In the lab, HgCd4Te5 (alloy, F-43m) shows a band gap of 1.05 eV (300 K, optical transmission). According to HSE06 hybrid DFT, HgCd4Te5 (No. 82) has a calculated minimum vertical gap between the valence and conduction bands of 1.17 eV, a ρ of 6.05 g/cm3 and an E_compound − E_competing phases of 3 meV/atom.
According to r2SCAN meta-GGA, WNi9Sb2 (No. 123) has an EFG tensor eigenvalue Vzz for W of 6.42 ×10²¹ V/m², an EFG asymmetry parameter η at the W site of 0.00, an EFG tensor eigenvalue Vzz for Sb of 3.32 ×10²¹ V/m², an EFG asymmetry parameter η at the Sb site of 0.00, a modulus of the antimony nuclear quadrupole coupling e²Qq/h of 43.7 MHz and a highest nuclear quadrupole resonance frequency of antimony of 13.1 MHz.
According to r²SCAN+rVV10, KCaYCl6 (No. 163) has an ab-plane hole mass of 16 m_0 and a hole effective mass along c of 2.2 m_0.
At the r2SCAN meta-GGA level, YScSb (No. 129) shows an EFG tensor eigenvalue Vzz for Y of -4.76 ×10²¹ V/m², an EFG asymmetry parameter η at the Y site of 0.00, an EFG tensor eigenvalue Vzz for Sc of 0.01 ×10²¹ V/m², an EFG tensor eigenvalue Vzz for Sb of 3.03 ×10²¹ V/m², an EFG asymmetry parameter η at the Sb site of 0.00 and a modulus of the antimony nuclear quadrupole coupling e²Qq/h of 39.8 MHz.